Calculations on SrF2(111)/LaSeF(10-12), coincidence cell 2 with r2SCAN+rVV10 yield a work of separation (WoS) of 0.795 J/m2, a d_min (film–substrate) of 2.35 Å and an interfacial dipole of -0.468 eV.
Calculations on TlPdCl6 (C2/m) with r2SCAN+rVV10 yield a net spin moment of 0.0 μB per atom.
Calculations on N occupying the Si site at the junction of C49 TiSi2(021) with Si(110) (impurity sheet density 1.19×10¹⁴ cm⁻²) with DFT (r2SCAN) (remark: another sort of site lies lower; the contact is strongly strained; a lone dopant may differ; an idealized interface; this method failed its lab check) yield an energy on the substitutional site in the interior of Si relative to the main interface site of 2.09 eV, a ΔE (interstitial in Si bulk minus main interface site) of 1.84 eV, an E(Si site, 5th atomic layer of Si) − E(main interface site) of 2.15 eV, an energy at the substitutional site in the third Si atomic layer relative to the main interface site of 1.77 eV, a site energy when replacing a host atom in the second silicon atomic layer, with the main interface site taken as zero of 0.96 eV and an E(Si site, 1st atomic layer of Si) − E(main interface site) of 0.00 eV.
With r2SCAN+U, we obtain for epsilon-ferric oxide an E_f of -1.7 eV atom⁻¹. When it is measured, the formation enthalpy is -797.9 kJ/mol, or -1.654 eV/atom (acid solution calorimetry).
Calculations on Rb2Ca(SeO3)2 (R-3m) with r2SCAN+rVV10 yield an energy separation between the two highest valence bands of 0.58 eV.
Calculations on LaLu5IrS2 (Amm2) with r2SCAN+SOC yield an electronic DOS in a window of about ±0.2 eV centered on the Fermi energy of 0.810 states/eV per atom.
With r2SCAN+U, we obtain for Ho2Cu(SO4)2(TeO3)2 (P-1) a maximum atomic-sphere spin moment excluding 4f moments of 0.72 μB.
With DFT-LDA, we obtain for SrPdCuGe2 (I-4m2) (at 12 GPa) a V/N of 17 A^3/atom.